Task: estimate the PBE result for monoclinic GeSi2N4(010) surface in P21/m, #11 (7.4 Å slab).
Answer: E_vac − E_CBM 4.72 eV

Task: estimate the PBEsol result for orthorhombic PrInN2 in Pna21, #33 (remark: 4f moments left out).
Answer: total magnetic moment per atom 0.00 Bohr magnetons per atom

Task: estimate the PBEsol result for hexagonal Lu in P63/mmc, #194.
Answer: electronic density of states near the Fermi level (within about 0.2 eV) 1.646 states/eV per atom, ⟨v_F⟩ 3.130 10⁵ m/s, polycrystalline shear modulus in the Voigt-Reuss-Hill approximation 35.48 GPa, Hill-averaged Young's modulus 86.40 GPa, elastic stiffness c11 99.53 GPa and elastic stiffness c12 30.13 GPa
When Lu (P63/mmc) is measured, the shear modulus is 27.2 GPa (single crystal, Hill average of measured single-crystal constants), the Young's modulus is 68.6 GPa (hcp, 300 K), the C11 is 90.25 GPa (hcp, single crystal, 77.2 K) and the C12 is 32 GPa (single crystal, ultrasonic).

Q: What does PBEsol give for cubic NaAu2 in Fd-3m, #227?
A: The lowest zone-center optical phonon frequency (negative if imaginary) is 59.71 cm-1, the electron-phonon coupling strength λ is 0.239 and the electron mean free path λ (300 K) is 18.72 nm.

Task: estimate the r2SCAN result for tetragonal Yb3Ga4Al5 in P4/mmm, #123.
Answer: atomic volume 18.4 Å³/atom

Q: What does r2SCAN give for TaVGeC in P-3m1?
A: The total magnetic moment per atom is 0.00 Bohr magnetons per atom.

Task: estimate the r2SCAN result for rhombohedral TlMnCl4 in R-3, #148.
Answer: theoretical band gap 1.29 eV

Task: estimate the WC result for orthorhombic ZrNb3C4 in Pmmm, #47.
Answer: electronic density of states near the Fermi level (within about 0.2 eV) 0.365 states/eV per atom

Task: estimate the PBEsol result for tetragonal HfVB2 in P4/mmm, #123.
Answer: atomic volume 11.6 Å³/atom

Q: What does PBE give for orthorhombic TaOsB in Pnma, #62?
A: The total magnetic moment per atom is 0.00 Bohr magnetons per atom.

Task: estimate the AMSET (r²SCAN's bands fitted to HSE06's, with spin-orbit coupling) result for trigonal ZrSe2 in P-3m1, #164.
Answer: AMSET-calculated electron mobility μ_e at 300 K 46 cm²/(V s), AMSET power factor at 300 K and optimal electron doping 35.8 μW/(cm K²), Seebeck coefficient calculated with AMSET at 300 K and an electron concentration of 10¹⁹ cm⁻³ -315 uV/K, electron conductivity σ_n at 300 K (10¹⁹ electrons/cm³, AMSET) 113 S/cm, ZT at optimal n-type doping (T = 300 K, assumed κ_L) 0.60 and second-best-axis μ_n at 300 K computed with AMSET 57 cm²/(V s)

Q: What does r2SCAN give for monoclinic Cu2Mn3O8 in C2/m, #12?
A: The largest local moment is 3.14 Bohr magnetons, the magnetisation μ_0M is 0.57 T, the unsigned degree of spin polarisation at E_F is 100 % and the energy change from FM to the most stable non-FM ordering is -46.2 meV per magnetic atom.

Q: What does r2SCAN give for tetragonal Ba3In3Ge20 in P42/mmc, #131?
A: The crystallographic density D_x is 5.44 g cm⁻³, the decomposition energy (negative if stable) is 38 meV per atom, the cohesive energy of the solid is 3.69 eV per atom and the density of states at the Fermi energy is 0.39 per eV per atom.

Task: estimate the PET-OMAD-S (machine-learned potential) result for half-Heusler ZrNiSn in F-43m, #216 (remark: without LO-TO splitting).
Answer: highest optical phonon frequency at Γ 227 cm-1

Q: What does r²SCAN give for Ga2O3 doped to 10^15 cm⁻³ with magnesium and grown at 850 °C with the anion chemical potential a fraction 1 of the way from the anion-poor to the anion-rich limit?
A: The thermal ionisation energy of the acceptor is 0.385 eV.

Q: What does r²SCAN+rVV10 give for tetragonal ThCuAsO in P4/nmm, #129?
A: The total magnetic moment per atom is 0.00 Bohr magnetons per atom.

Task: estimate the PET-OMAD-S (machine-learned potential) result for zinc-blende CdS (biaxial ε_∥ = +1.2%, (001) plane).
Answer: atomic volume 24.9 Å³/atom
In experiments on unstrained CdS (F-43m), the volume is 24.81 Å³/atom (diffraction).

Q: What does r²SCAN+rVV10 give for cubic CsH in Pm-3m, #221?
A: The atomic volume is 26.6 Å³/atom.
As measured, CsH (Fm-3m) has a volume of 32.40 Å³/atom (diffraction).

Task: estimate the r²SCAN, for the best-conducting or the mean polarisation result for orthorhombic TiOBr in Pmmn, #59.
Answer: lowest plasmon energy (best-conducting or mean polarization) 2.26 eV

Task: estimate the DD-r²SCANH with spin-orbit coupling result for orthorhombic Tl2AuNbO4 in Amm2, #38.
Answer: smallest vertical gap relative to the band gap E_g, both from DD-r2SCANH 0.01 eV

Task: estimate the r2SCAN result for KIO3 in Cm.
Answer: high-frequency dielectric constant ε_∞ (r2SCAN) 3.27

Task: estimate the PBEsol result for B1 LaP.
Answer: polycrystalline shear modulus in the Voigt-Reuss-Hill approximation 46.55 GPa, Hill-averaged Young's modulus 116.5 GPa, elastic stiffness c11 181.3 GPa, elastic stiffness c12 26.37 GPa, elastic stiffness c44 32.68 GPa and ν_VRH 0.251

Q: What does r²SCAN+rVV10 give for monoclinic Zn5Sb2Br4 in C2, #5?
A: The theoretical band gap is 1.54 eV.

Task: estimate the PET-OMAD-S (machine-learned potential) result for B3 ZnO (at 1.5 GPa).
Answer: atomic volume 11.7 Å³/atom
When ZnO (P63mc) at ambient pressure is measured, the volume is 11.90 Å³/atom (293 K, diffraction).